In the laboratory, LiBC (hexagonal layered, P63/mmc, Z = 2, powder, laboratory X-ray diffraction) shows a volume of the unit cell of 46.17 Å³.
According to lab measurements, InCuSe2 (I-42d, 16 atoms per cell, 293 K, diffraction) has a volume of the unit cell of 388.7 Å³.
In the laboratory, H16C10S4N2O3 (C2/c, Z = 4, 300 K, diffraction) shows a volume of the unit cell of 1547 Å³.
According to lab measurements, Li3AlH6 (R-3, hexagonal axes, 60 atoms per cell, diffraction) has a volume of the unit cell of 536.7 Å³.
According to lab measurements, NiS (millerite, R3m, hexagonal axes, Z = 9) has a volume of the unit cell of 251.2 Å³.
In the laboratory, TiSe2 (trigonal C6, P-3m1, Z = 1, 298 K) shows a volume of the unit cell of 65.28 Å³.
According to lab measurements, CeSb (Fm-3m, Z = 4, powder, X-ray diffraction) has a volume of the unit cell of 264.6 Å³.
According to lab measurements, Bi (R-3m, hexagonal axes, 6 atoms per cell, diffraction) has a volume of the unit cell of 212.3 Å³.